Q: What does r²SCAN+U give for Sr2CoTiO6 (P4/mmm)?
A: The volume is 12 Å³ per atom.

Task: estimate the PBEsol+D3(BJ) result for KNa2Bi (Fm-3m) (on the lattice of KNa2Sb).
Answer: Poisson's ratio (Hill average) 0.201, longitudinal speed of sound in a polycrystal 3.347 km/s, transverse speed of sound in a polycrystal 2.048 km/s and elastic Debye temperature 226.4 K

Q: What does r2SCAN meta-GGA give for TiRh2Zn (Fm-3m)?
A: The wavelength (dip in reflectance) is 520 nm and the reflectance (dip in reflectance) is 41 %.

Q: What does r2SCAN meta-GGA give for U3Fe2C5 (I4/mmm)?
A: The site moments (Fe) is 2.58 μB.

Q: What does r2SCAN meta-GGA give for the (101) surface of LaCo2Ge2 (I4/mmm) (ending in half a plane of La over Co)?
A: The surface energy is 1.5 J/m².

Q: What does r2SCAN meta-GGA give for HfGa2 (I4_1/amd)?
A: The mean Bader basin volume (Hf) is 15.2 Å³ and the mean Bader basin volume (Ga) is 18.2 Å³.

Q: What does r2SCAN meta-GGA give for spinel ZnCr2O4?
A: The isotropic shear modulus is 76.4 GPa, the isotropic Young's modulus is 203 GPa, the isotropic Poisson's ratio is 0.331, the elastic constant C11 is 280 GPa, the elastic constant C12 is 160 GPa and the elastic constant C13 is 160 GPa.

Task: estimate the r²SCAN+U result for MnTi2O5 (C2/c).
Answer: distance to the next valence band of its spin 0.33 eV

Task: estimate the r2SCAN meta-GGA result for Bi6ZnO8(SO4)2 (C2).
Answer: electrons per atom (filled shells, Bi 6s) 1.8, band centre from the valence band top (filled shells, Bi 6s) -7.95 eV, electrons per atom (filled shells, Bi 6p) 1.3, band centre from the valence band top (filled shells, Bi 6p) -3.23 eV, electrons per atom (filled shells, Zn 3d) 9.9 and band centre from the valence band top (filled shells, Zn 3d) -4.36 eV

Task: estimate the PET-OMat-S (machine-learned potential) result for Ti2VIr2CoAl2 (I222).
Answer: energy of formation -0.7 eV per atom

Task: estimate the r2SCAN meta-GGA result for SrAl2 (P4/nmm).
Answer: plasma frequency 2.20 eV, rms Fermi velocity 5.11 ×10⁵ m/s, resistivity times mean free path 58.9 ×10⁻¹⁶ Ω m², lowest plasma frequency 0.82 eV, highest plasma frequency 2.63 eV and resistivity times mean free path along best axis 42.8 ×10⁻¹⁶ Ω m²

Task: estimate the r2SCAN meta-GGA result for LaScHfO5 (Cc).
Answer: energy of formation -3.6 eV per atom

Task: estimate the r²SCAN+rVV10 with HSE06 band edges result for NiAl(110) on a Zr-ended orthorhombic perovskite-structured CaZrO3(010) substrate.
Answer: electron barrier 2.09 eV

Q: What does r²SCAN with HSE06 band edges give for a substitutional zirconium impurity at the yttrium site in T-YTaO4?
A: The zero phonon line (hole capture at charge -3) is 5.03 eV, the relaxation energy (hole capture at charge -3) is 0.86 eV, the mean phonon energy (hole capture at charge -3) is 58 meV, the lower bound on the Huang Rhys factor (hole capture at charge -3) is 14.9, the classical barrier to nonradiative capture (hole capture at charge -3) is 5.04 eV and the emission peak if radiative (hole capture at charge -3) is 4.17 eV.

Task: estimate the HSE06 + SOC result for conduction-band electrons in AgAuCl4 (C2/c).
Answer: Seebeck coefficient at 600 K (doping 1e+18 per cm³) -617 μV/K, Seebeck coefficient at 600 K (doping 1e+19 per cm³) -419 μV/K, Seebeck coefficient at 600 K (doping 1e+20 per cm³) -227 μV/K and Seebeck coefficient at 600 K (doping 1e+21 per cm³) -74 μV/K

Q: What does r²SCAN+U give for ScPuO3 (Pnma)?
A: The energy of formation is -3.7 eV per atom.

Task: estimate the HSE06 hybrid DFT result for Fr4AgBr3 (Cmmm).
Answer: calculated band gap 2.3 eV

Q: What does r²SCAN+rVV10 give for In2GaAlTe4 (C2) (remark: without LO-TO splitting)?
A: The top optical phonon is 316 cm⁻¹.

Task: estimate the r2SCAN meta-GGA result for Ta4NbRh (Cmmm).
Answer: plasma frequency 4.91 eV, rms Fermi velocity 5.52 ×10⁵ m/s, resistivity times mean free path 12.2 ×10⁻¹⁶ Ω m², lowest plasma frequency 3.93 eV, highest plasma frequency 5.44 eV and resistivity times mean free path along best axis 9.88 ×10⁻¹⁶ Ω m²

Task: estimate the r2SCAN meta-GGA result for Y2Ti2O5S2 (I4/mmm).
Answer: distance to the next valence band 0.00 eV

Task: estimate the r2SCAN meta-GGA result for HfTaN (P4/nmm).
Answer: permittivity at 633 nm (ε1) -5.4 and permittivity at 633 nm (ε2) 15

Q: What does r²SCAN+U shifted to the HSE06 gap give for KCo2ScF8 (C2/m)?
A: The refractive index at long wavelengths is 1.47, the electronic permittivity is 2.16, the refractive index at 589 nm is 1.48, the birefringence at long wavelengths is 0.020, the birefringence at 589 nm is 0.021 and the Abbe number is 66.

Q: What does HSE06 hybrid DFT give for silver interstitial migration in zinc blende BAs (charge state +1) (remark: this method missed its lab check)?
A: The migration barrier (in all three dimensions) is 1.19 eV.

Task: estimate the HSE06 hybrid DFT result for ordered CdS0.5Se0.5 (Pmm2).
Answer: calculated smallest direct gap 1.716 eV

Task: estimate the r²SCAN+rVV10 result for Sb5Se5S2 (C2/m).
Answer: interband ε2 (0.5 eV) 15, interband ε2 (0.75 eV) 9.3, interband ε2 (1 eV) 9.0, interband ε2 (1.25 eV) 13, interband ε2 (1.5 eV) 18 and interband ε2 (2 eV) 17

When La6OsI10 (P-1) is measured, the volume is 41.38 Å³/atom (293 K, diffraction).
Task: estimate the r²SCAN+rVV10 result for La6OsI10 (P-1).
Answer: volume 42 Å³ per atom

When CrFeCoGa (F-43m) is measured, the saturation moment per atom is 0.5175 μB (cubic quaternary Heusler, LiMgPdSn type, 8 K, magnetisation isotherm).
Task: estimate the r2SCAN meta-GGA result for LiMgPdSn-type CrFeCoGa.
Answer: net moment 0.5 μB per atom

Q: What does r²SCAN+rVV10 shifted to the HSE06 gap give for Sr6As2PCl3 (C2/m)?
A: The refractive index at long wavelengths is 2.30, the electronic permittivity is 5.27, the refractive index at 589 nm is 2.69, the birefringence at long wavelengths is 0.018, the birefringence at 589 nm is 0.216 and the onset of direct absorption at 1 per μm is 2.17 eV.

Q: What does r²SCAN+rVV10 give for 121Sb Mössbauer spectroscopy of kermesite (Sb2OS2)?
A: The mean isomer shift against InSb is -4.84 mm/s.

Q: What does r²SCAN+U give for RbNpSbO6 (Imma)?
A: The energy of formation is -2.3 eV per atom.

Task: estimate the r2SCAN meta-GGA result for SrRuNiSi2 (I-4m2).
Answer: density of states within about 0.2 eV of the Fermi level 0.340 states/eV per atom, Drude plasma energy (mean over directions) 3.948 eV, Drude plasma energy (in the basal plane) 3.653 eV, Drude plasma energy (along c) 4.479 eV, resistivity times mean free path, ρλ (mean over directions) 18.78 10⁻¹⁶ Ω m² and resistivity times mean free path, ρλ (in the basal plane) 20.09 10⁻¹⁶ Ω m²

Task: estimate the r²SCAN+rVV10 result for a film of rhombohedral LiNbO3(11-20) on trigonal CaMg2Bi2(10-11).
Answer: shortest distance across 1.98 Å